First-principles data

We ran r2SCAN on Zr₂VSe₄ (space group C2/m, no. 12) and found that its magnetic moment is 0.0 μB per atom.

We ran r2SCAN on HfMnGe (space group P4/nmm, no. 129) and found that its magnetic moment is 1.1 μB per atom.

We ran HSE12s on Ti₄PdAg₃ (space group P4/mmm, no. 123) (on the lattice of Sc4PdAg3) and found that its magnetic moment is 0.8 μB per atom.

We ran r2SCAN on Sr₇In₃N₂ (space group Cmmm, no. 65) and found that its magnetic moment is 0.0 μB per atom.

When CoGaAlS₄ (space group P4₁22, no. 91) is calculated with r2SCAN, the magnetic moment is 0.0 μB per atom.

When TiWBC (space group Cmcm) is calculated with r2SCAN, the magnetic moment is 0.0 μB per atom.

We ran r²SCAN+U on CaV(PO₄)₂ (space group C2/m, no. 12) and found that its magnetic moment is 0.0 μB per atom.

We ran r2SCAN on Rb2KRuOF5 (space group I4mm) and found that its magnetic moment is 0.0 μB per atom.

When MnRh₄In₃ (space group P4/mmm, no. 123) is calculated with r2SCAN, the magnetic moment is 0.6 μB per atom.

We ran rVV10 on VSeBr (space group P2₁/m, no. 11) (at 6 GPa) (remark: doubtful: it relaxed to a cell whose proportions differ from the given one's by over 8%) and found that its magnetic moment is 0.0 μB per atom.

When Y3RuSe (space group P21/m) is calculated with r²SCAN+rVV10, the magnetic moment is 0.0 μB per atom.

We ran r2SCAN on CrTiO₄ (space group Cmmm, no. 65) and found that its magnetic moment is 0.3 μB per atom.

When NiPd (space group R3̄m, no. 166) is calculated with r2SCAN, the magnetic moment is 0.6 μB per atom.

When Mn2Pt4Zn3 (space group C2/m) is calculated with r2SCAN, the magnetic moment is 0.0 μB per atom.

We ran vdW-DF3-opt2 on spinel MnFe₂O₄ and found that its magnetic moment is 0.7 μB per atom. Experiment gives MnFe2O4 (Fd-3m) a saturation moment per atom of 0.714 μB (extrapolated to 0 K).

When Li₂NiP₂S₆ (space group P312, no. 149) is calculated with r2SCAN, the magnetic moment is 0.0 μB per atom.

We ran LDA on RhNi₃(111) (space group Pm3̄m, no. 221) (8.2 Å film) and found that its magnetic moment is 0.7 μB per atom.

When HfTiZnN (space group Cmcm, no. 63) is calculated with r2SCAN, the magnetic moment is 0.0 μB per atom.

When TaMnGe (space group Pnma, no. 62) is calculated with r2SCAN, the magnetic moment is 0.7 μB per atom.

When Ba3Ta5O15 (space group P4/mbm) is calculated with r2SCAN, the magnetic moment is 0.0 μB per atom.

We ran r2SCAN on Mg₅Rh₆Sb (space group Immm, no. 71) and found that its magnetic moment is 0.0 μB per atom.

When Ba₄CuIr₂O₉ (space group P1, no. 1) is calculated with r2SCAN, the magnetic moment is 0.0 μB per atom.

We ran r2SCAN on C7HN (space group Pnma) and found that its magnetic moment is 0.0 μB per atom.

We ran r2SCAN on Hf₂CoAs₂ (space group P6₃/mmc, no. 194) and found that its magnetic moment is 0.2 μB per atom.

When K4MnNp3O12 (space group Im-3m) is calculated with r²SCAN+U, the magnetic moment is 0.0 μB per atom.

When Mn₂CoSn (space group F4̄3m, no. 216) is calculated with r2SCAN, the magnetic moment is 2.1 μB per atom. Experiment gives it a saturation moment per atom of 0.745 μB (polycrystal, 5 K, SQUID).

When MgRu₂O₆ (space group P321, no. 150) is calculated with r2SCAN, the magnetic moment is 0.0 μB per atom.

When YSbTe (space group P4/nmm) is calculated with r²SCAN+rVV10, the magnetic moment is 0.0 μB per atom.

When Mg₂Ta₈V₃Be₃₆C₃₀ (space group P4/mmm, no. 123) is calculated with r2SCAN, the magnetic moment is 0.0 μB per atom.

When Ba₂Cu₃O₄Cl₂ (space group I4/mmm, no. 139) is calculated with LDA, the magnetic moment is 0.1 μB per atom.

When Fe₂Co₉Pd (space group P3m1, no. 156) (+2% uniaxial strain along [0001], other dimensions held) is calculated with r2SCAN, the magnetic moment is 1.8 μB per atom.

We ran r2SCAN on MnCoB₂ (space group Pmc2₁, no. 26) and found that its magnetic moment is 0.6 μB per atom. Experimentally, Co0.5Mn0.5B (alloy, Pnma) has a saturation moment per atom of 0.4245 μB (VSM).